Calculated properties

* AuCa₃ (space group No. 62), (010) surface plane, Ca-terminated, with CaAu beneath: r2SCAN meta-GGA workfunction 2.73 eV
* Cl₄CuLi (space group No. 14): r2SCAN+rVV10 CBM effective mass 1.60 m_0
* Cd₂Ni₃Si (space group No. 166): r2SCAN meta-GGA lowest optical-branch frequency at the BZ center (negative for an imaginary mode) 115.7 cm⁻¹
* C₆ClLa₂N₆O₆Rb (space group No. 176): r2SCAN meta-GGA E(VB) − E(VB−1) 0.00 eV
* substitutional C on the As site at the Ag(110)/GaAs(110) interface, 2.2×10¹⁴ per cm²: HSE06 hybrid DFT (remark: the reference site may not be converged; a lone dopant may differ; an idealized interface; the same calculation in r2SCAN failed its lab check on Si and Ge) energy of segregation to the interface from within GaAs -0.67 eV
* Ba3BiN (space group P63/mmc): r2SCAN meta-GGA lattice thermal conductivity along the most conductive direction at 300 K (BTE, r2SCAN) 2.39 W/mK
* Sr2Ni3PdSn4 (space group P-4m2): r2SCAN meta-GGA interband imaginary permittivity ε″ at 0.5 eV 87, interband imaginary permittivity ε″ at 0.75 eV 52, interband imaginary permittivity ε″ at 1 eV 29, interband imaginary permittivity ε″ at 1.25 eV 20, interband imaginary permittivity ε″ at 1.5 eV 16, interband imaginary permittivity ε″ at 2 eV 9.5
* C₁₆H₁₀BrN₄O₃Re (space group No. 2): r2SCAN+rVV10 theoretical direct gap E_g^dir 2.37 eV, theoretical E_g (with SOC) 2.24 eV
* P (space group No. 10): r2SCAN+rVV10 (remark: without LO-TO splitting) maximum zone-center phonon frequency (no LO-TO splitting) 474 cm⁻¹ [measured: P (orthorhombic A17 black phosphorus, Cmce): highest zone-centre phonon 467 cm⁻¹ (Raman)]
* amorphous In₁₃.₆Mg₉.₉Sn₇W₆.₃O₆₃.₂: r2SCAN+rVV10 (remark: a learned potential made the glass) c_v (harmonic, 100 K) 0.166 kJ/(kg K), c_v (harmonic, 150 K) 0.248 kJ/(kg K), c_v (harmonic, 200 K) 0.312 kJ/(kg K), c_v (harmonic, 250 K) 0.359 kJ/(kg K), c_v (harmonic, 300 K) 0.393 kJ/(kg K), c_v (harmonic, 400 K) 0.438 kJ/(kg K)
* CeAg8Se6 (space group R-3): r2SCAN shifted to the HSE06 gap ordinary-ray index of refraction at a wavelength of 589 nm 3.05, refractive index n_c at 589 nm 3.65
* Au₃Y₃Zn₈ (space group No. 12): r2SCAN meta-GGA unscreened Drude plasma energy 3.77 eV, smallest principal Drude plasma energy ħω_p 2.83 eV, lowest plasmon energy 12.81 eV, localised surface plasmon Q factor (−ε_1/ε_2) for 633 nm light 0.56, solar energy absorption of an opaque layer 35 %, visible light transmittance of a 10 nm film 28 %
* Ca5Te4S (space group Immm), electrons: HSE06+SOC highest power factor normalised by the relaxation time at 300 K 9.1 ×10¹⁰ W/(m K² s), highest power factor normalised by the relaxation time at 600 K 24 ×10¹⁰ W/(m K² s), highest power factor normalised by the relaxation time at 900 K 45 ×10¹⁰ W/(m K² s)
* orthorhombic MgSiN2 (space group Pna21): r2SCAN meta-GGA elastic stiffness C11 332 GPa, elastic stiffness C12 151 GPa, elastic stiffness C13 76.0 GPa, elastic stiffness C22 321 GPa, elastic stiffness C23 117 GPa, elastic stiffness C33 340 GPa
* CuPdSe₃ (space group No. 11): r2SCAN meta-GGA electronic density of states at the Fermi level N(E_F) 0.38 per eV per atom
* AsK₂NbO₆ (space group No. 225): r2SCAN meta-GGA lowest optical-branch frequency at the BZ center (negative for an imaginary mode) 201.5 cm⁻¹, directionally averaged lattice thermal conductivity κ_L at 300 K 11.32 W/mK, direction-averaged lattice contribution to the thermal conductivity at 300 K with every element isotopically pure 11.40 W/mK
* CaPtAl (space group Pnma), dilute Au solute: r2SCAN meta-GGA (remark: it replaces Pt) E_sol at the solubility limit 0.10 eV, solute misfit volume 4.5 Å³ per solute atom
* Ca2Co2Ge2N (space group C2/m): r2SCAN meta-GGA (remark: metallic, and in good metals electrons carry most of the heat) K/G 1.58, longitudinal speed of sound 5.42 km s⁻¹, shear-wave speed c_s 3.18 km s⁻¹, Debye-averaged speed of sound 3.52 km s⁻¹, Θ_D 413 K, amorphous limit of the lattice thermal conductivity 1.0 W/mK
* Cr3Si-type Mo₃Pt: r2SCAN meta-GGA mean atomic volume 15.5 Å3/atom [measured: volume 15.50 Å³/atom (diffraction)]
* beta-Al₂O₅Ti, +1.5% biaxial strain in the (100) plane, other dimensions held: r2SCAN meta-GGA mean distance to the closest neighbouring atom 1.863 Å, shortest O–neighbor distance in the first coordination shell 1.845 Å, distance from O to its farthest first-shell neighbor 2.177 Å
* Ba₂La₂MgO₁₂Ti₃ (space group No. 166): r2SCAN meta-GGA formation enthalpy -3.46 eV atom⁻¹
* NH4NaLi2Lu3Be2F17 (space group R3): r2SCAN meta-GGA epitaxial strain on GaN(0001) at the optimal symmetry-conserving lattice match 0.2 %, minimum matching area on GaN(0001) within 2% lattice mismatch 26 Å², in-plane strain for the best simple symmetry-conserving match to (0001)-oriented GaN 0.2 %, misfit strain for the best simple lattice match to GaN(0001) 0.2 %
* RbS₂Y (space group No. 166), Rb-on-Y antisite defect (Rb_Y): r2SCAN+rVV10 with HSE06 band edges (remark: further charges may be stable) luminescence band width at 300 K for capture of an electron by the defect with charge -1 0.41 eV
* Br₂Cl₄IrLi₂ (space group No. 2): rev-vdW-DF2 formation enthalpy -1.17 eV atom⁻¹
* CuNi₁₅Sb₄ (space group No. 123): r2SCAN meta-GGA average Bader volume of Ni 11.3 Å3, average Bader volume of Cu 10.7 Å3, average Bader volume of Sb 16.1 Å3
* ordered Ge₀.₅Si₀.₅O₂ (space group No. 113), +1.6% biaxial strain in the (100) plane, other dimensions held: MACE-MPA-0 (machine-learned potential) strain energy 8.723 meV atom⁻¹, direction-averaged in-plane stress σ_ip (positive for tension) 9.545 GPa
* C₃₂H₃₀Fe₂N₄O₂ (space group No. 2): r2SCAN+rVV10 first-neighbor distance r(H–C) 1.08 Å, first-neighbor distance r(C–O) 1.21 Å, first-neighbor distance r(N–C) 1.33 Å, closest N–N contact distance 1.36 Å, closest C–C contact distance 1.37 Å, first-neighbor distance r(Fe–C) 2.02 Å
* orthorhombic CaH₂(001)/monoclinic As₂Te₃(001): r2SCAN+rVV10 with HSE06 band edges hole barrier from CaH₂ into As₂Te₃ -1.22 eV, electron barrier from As₂Te₃ into CaH₂ 2.24 eV
* AlPd₂Pt (space group No. 69), +2% uniaxial strain along [100]: r2SCAN-L electronic DOS in a window of about ±0.2 eV centered on the Fermi energy 0.529 states/eV per atom
* AlCu₂MgS₄ (space group No. 121): HSE06 hybrid DFT theoretical bandgap E_g for a single spin orientation 3.70 eV
* MnRu₂Ta (space group No. 123): DFT (PBEsol) longitudinal sound speed in the polycrystalline material 5.694 km s⁻¹, transverse elastic wave velocity in the polycrystal 3.059 km s⁻¹, elastic Debye temperature θ_D 419.3 K
* K₃O₆PtZn₂ (space group No. 12): r2SCAN meta-GGA theoretical band gap E_g 0.00 eV